Computed values

formula	symmetry	case	functional	remark	atomic volume [A^3/atom]	expt.
ZrTeS	P3m1	-	r2SCAN+rVV10	-	27.0	-
Sb2STe2	P2/m	-	r2SCAN+D3(BJ)	-	30.0	-
Mg0.233Tb0.767S	Fm-3m	randomly mixed alloy	DFT-r2SCAN	-	20.6	-
Ni3Mg2O8	C2/m	-	PET-OMat-S+D3(BJ) (machine-learned potential)	-	9.6	-
FeTe	P6_3/mmc	-	DFT-PBEsol	-	17.3	volume 17.67 Å³/atom (diffraction)
C7H3ClN2O2	P-1	+1.5% biaxial strain in the (001) plane	HSE06+D3	-	13.0	unstrained C7H3ClN2O2 (P-1): volume 12.91 Å³/atom (294 K, diffraction)
InCsTe2	I-4m2	-	DFT-HSE06	-	40.8	InCsTe2 (C2/c): volume 42.56 Å³/atom (293 K, diffraction)
OsCs2O2Cl4	C2/m	-	DFT-PBEsol	-	26.4	-
MgPtO3	R3c	-	DFT-r2SCAN	-	10.5	-
Pb2HfSiO8	I-4m2	-	PET-OMat-S (machine-learned potential)	-	13.3	-
Y5Ir2Au	I4/mcm	-	DFT-r2SCAN	-	24.5	-
PbTiO3-type VZnBi2O6	-	-	r2SCAN+U	-	13.4	-
TiZrGe2O8	I-4	+1.2% biaxial strain in the (001) plane	DFT-r2SCAN	-	10.1	-
Sb2S3	P2_1/c	-	r2SCAN+rVV10	-	26.1	Sb2S3 (Pnma): volume 24.16 Å³/atom (diffraction)
BiSbF6	Amm2	-	DFT (LDA)	-	13.0	-
V7O8	Cm	-	r2SCAN+U	-	10.3	-
InMg2PN4	Pmn2_1	-	DFT-r2SCAN	-	11.9	-
Ge6W8Mo3As6Te6Se2S14	P3	-	r2SCAN+rVV10	-	21.8	-
ZrTiNbAu	Cmm2	-	DFT-PBEsol	-	18.0	-
Ni3Rh2	I4/mmm	-	revTPSS	doubtful	11.8	-
Ba4AlBi4	P42/nmc	-	r2SCAN+rVV10	-	41.4	-
C12H28Cl2CuN4O2	P-1	-	r2SCAN+rVV10	-	8.1	-
ZnPt6Mg	Fm-3m	-	SG4	-	14.7	-
KBaBiB2O6	C2/m	-	r2SCAN+rVV10	-	14.2	-
Pd6Se	R-3m	+1% uniaxial strain along [1-100]	GFN1-xTB (tight binding)	-	15.7	-
Pa2PuO7	R-3m	-	DFT-r2SCAN	-	13.5	-
Al2LaZn3	P6/mmm	-	DFT-PBEsol	-	18.2	-
NiZnRbCl6	C2	-	r2SCAN+U+rVV10	-	26.7	-
TiSc4N4	I4/m	-	DFT-r2SCAN	-	12.3	-
InIrFeTi	F-43m	-	DFT-r2SCAN	-	14.8	-
BiLuSe3	R3m	-	r2SCAN+rVV10	-	27.7	-
Ga3In3NPSb4	Pmm2	-	PET-OMat-S (machine-learned potential)	-	27.5	-